At the r2SCAN+U level, the bismuth scandium chromium oxide Bi₂ScCrO₆ (P2₁/c) shows a modulus of rigidity of 79.9 GPa, an elastic modulus of 208 GPa, a Poisson's ratio of 0.30, a D_calc of 8.22 g/cm3, a bulk modulus B of 178 GPa and an A^U of 0.12.

According to r2SCAN+rVV10, the bismuth niobium selenide Bi₂Nb₃Se₆ (P6₃/mcm) has an imaginary dielectric function ε_2 (interband only) at 0.5 eV of 7.3, an imaginary dielectric function ε_2 (interband only) at 0.75 eV of 5.7, an imaginary dielectric function ε_2 (interband only) at 1 eV of 10, an imaginary dielectric function ε_2 (interband only) at 1.25 eV of 9.0, an imaginary dielectric function ε_2 (interband only) at 1.5 eV of 12 and an imaginary dielectric function ε_2 (interband only) at 2 eV of 11.

At the r2SCAN+rVV10 level, C₁₁H₁₃NO₃ (P1̄) shows a m_e* at 4° from a of 1.9 m₀, an electron effective mass at 14° from the normal to the ab plane of 3.7 m₀ and a conduction-band effective mass at 14° to the b direction of 22 m₀.

At the r2SCAN+U+rVV10 level, Rb₂VI₂Cl₄ (I4/mmm) shows a V-projected spin moment magnitude from a calculation with spin-orbit coupling of 1.03 Bohr magnetons and a total spin mag. moment incl. SO coupling of 1.01 μB per formula unit.

According to r2SCAN, the Ti-Sn-Bi compound Ti₆SnBi₂ (P6̄2m) has a real part of the dielectric constant at a wavelength of 633 nm of 0.55 and an imaginary part of the relative permittivity at 633 nm of 13.

According to PBEsol, the molybdenum iron iridium germanide MoFeIrGe (F4̄3m) (remark: not the ground state) has a K_0 of 239 GPa.

According to r2SCAN, the La-Ni-Pd compound La₂NiPd (P2₁/m) has an electron occupation of the 4d subshell per palladium atom of 9.2 and a Pd 4d-band center vs. E_F (occupied states) of -3.56 eV.

At the r2SCAN level, Tl2Ga2Sb2O7 (P-3m1) shows a mean atomic volume of 18.8 A^3/atom.

According to r2SCAN, ZrPtPb (F-43m) has a mean atomic volume of 22.5 A^3/atom.

At the r2SCAN level, the Ca-Au-Zn compound Ca₂Au₆Zn₃ (R3̄c) shows a volume-normalized absorption cross section of a small nanosphere in water (400–700 nm) of 24 μm²/μm³ and a volume-normalized absorption cross section of a small nanosphere in water (700–1350 nm) of 5.0 μm²/μm³.

According to self-consistent phonons (a learned potential corrected by r2SCAN, on DFT's structure as the potential relaxed it when warm), B2 YAu (Pm3̄m) (temperature: 300) has a minimum static SCPH frequency in the supercell at 300 K with a machine-learned potential corrected to r2SCAN of 28 1/cm, a static frequency of the softest cell-doubling mode at 300 K (SCPH, r2SCAN-corrected potential) of 28 1/cm, a static SCPH frequency of the lowest zone-center optical mode at 300 K using an r2SCAN-corrected MLIP of 99 1/cm, an anharmonicity measure σ including zero-point motion at 300 K from SCPH with an r2SCAN-corrected potential of 0.32, a volume at 300 K from SCPH with an r2SCAN-corrected machine-learned potential of 23.31 A^3/atom and a vibrational contribution to the free energy at 300 K by SCPH with an interatomic potential corrected to the r2SCAN level of -75.7 meV/atom. Experiment gives it a volume of 22.54 Å³/atom (diffraction).

At the r2SCAN+rVV10 level, AgSbSe₂ (silver antimony selenide) (Cm) shows a Q_LSP (−ε′/ε″) at 633 nm of 0.37, an α_s (opaque sample) of 46 %, a hyperbolic bandwidth of 0.19 eV and an interband ε_2 averaged over 800–2500 nm of 32.